Computed values

At the DFT (PBEsol) level, MoPt5(10-10) surface in P-62m, hexagonal (8.3 Å thick) shows a calculated energy gap of 0.0 eV.
At the hybrid DFT (HSE06) level, Bi3Se3S in P21/m, monoclinic shows a calculated energy gap of 0.0 eV.
According to DFT (r2SCAN), Ni12Al3Sn in P4/mmm, tetragonal has a calculated energy gap of 0.0 eV.
According to hybrid DFT (HSE06), RbLaCu2As2 in P-3m1, trigonal has a calculated energy gap of 0.0 eV.
According to hybrid DFT (HSE06), Cs3AmSb2O6 in P-3m1, trigonal has a calculated energy gap of 2.9 eV.
According to DD-RSH-CAM, Y2CN2O2 in P-3m1, trigonal ((0001) plane strained biaxially by -1.5%) has a calculated energy gap of 6.3 eV.
At the hybrid DFT (HSE06) level, MnSAt in Pmmn, orthorhombic shows a calculated energy gap of 0.0 eV.
According to DFT (r2SCAN), In6AlP3As4 in R3m, rhombohedral (P = 1 GPa) has a calculated energy gap of 0.0 eV.
At the hybrid DFT (HSE06) level, Rb3NaIrO6 in R-3c, rhombohedral shows a calculated energy gap of 1.3 eV.
At the hybrid DFT (HSE06) level, La3NSe3 in Pnma shows a calculated energy gap of 1.9 eV.
At the r²SCAN+U level, NaZnVCl6 in P-31c, trigonal shows a calculated energy gap of 1.5 eV.
According to hybrid DFT (HSE06), lanthanum cobaltate in Pnma, orthorhombic has a calculated energy gap of 2.7 eV. Experiment gives LaCoO3 (rhombohedral distorted perovskite, R-3c) a band gap of 0.6 eV.